Computed values

DFT-r2SCAN run on BaHfAs2O8 (space group C2/m) (remark: doubtful) finished: m_e* = 0.50 m₀
DFT-r2SCAN run on Pd8AgAl2 (space group Immm) finished: ΔH_f = -0.45 eV per atom
DFT-r2SCAN run on Sc5Ga2Bi2 (space group Cmce) finished: total spin magnetization with SOC = 0.91 μB per formula unit
r2SCAN+rVV10 run on Ba2PtSi (space group R3m) finished: real dielectric function ε_1(633 nm) = -5.9, ε″(633 nm) = 8.9
r2SCAN+rVV10 run on Y2TeS2 (space group Immm) finished: 44 component of the elastic stiffness tensor in Voigt notation = 9.6 GPa, 55 component of the elastic stiffness tensor in Voigt notation = 40.0 GPa, 66 component of the elastic stiffness tensor in Voigt notation = 27.9 GPa
DFT-r2SCAN run on Ag6GaAl5 (space group C2/m) finished: 3p-projected electron count per Al site in the occupied bands = 2.4, normalized first moment of the occupied Al 3p projected density of states about E_F = -4.06 eV
DFT-r2SCAN run on Rb2(H3PO4)(SeO4) (space group Pc) finished: m_e* = 0.70 m₀
DFT-r2SCAN run on KNb3O8 (space group Pmmn) finished: energy above hull (E_hull) = 4 meV atom⁻¹, cohesive energy per atom = 6.42 eV per atom, D_calc = 3.96 g cm⁻³
DFT-HSE06 run on HfCrFeAl (space group F-43m) (remark: doubtful) finished: calculated largest E_g near the Fermi energy = 1.217 eV, calculated gap between the highest occupied and lowest unoccupied levels = 1.217 eV, max. atomic spin moment m_s = 3.672 μ_B
rev-vdW-DF2 run on InB3N2As2 (space group Pmm2) finished: mean atomic volume = 15.2 Å^3/atom
DFT-HSE06 run on ordered ZnSe0.8S0.2 (space group I-4) finished: calculated band-gap energy = 2.58 eV [observed: ZnSe0.8S0.2 (P63mc): band gap = 2.84 eV (nanostructure, UV-vis absorption edge)]
DFT-HSE06 run on KMo(BO3)2 (space group R-3) finished: calculated band-gap energy = 1.68 eV
r2SCAN+rVV10 run on Sc(NH3)Cl3 (space group P-1) (remark: without LO-TO splitting) finished: highest optical phonon frequency at Γ = 3504 1/cm
TASK run on LiLuTe2(11-20) slab (space group P-3m1), 6.3 Å thin film finished: calculated min. direct gap = 2.351 eV
DFT-r2SCAN run on RbLaCu2As2 (space group P-3m1) finished: calculated band-gap energy = 0.00 eV
DFT-r2SCAN run on ZnSe (space group Fm-3m) (remark: has imaginary modes) finished: most imaginary phonon frequency = -78 1/cm, largest phonon frequency in the Brillouin zone = 200 1/cm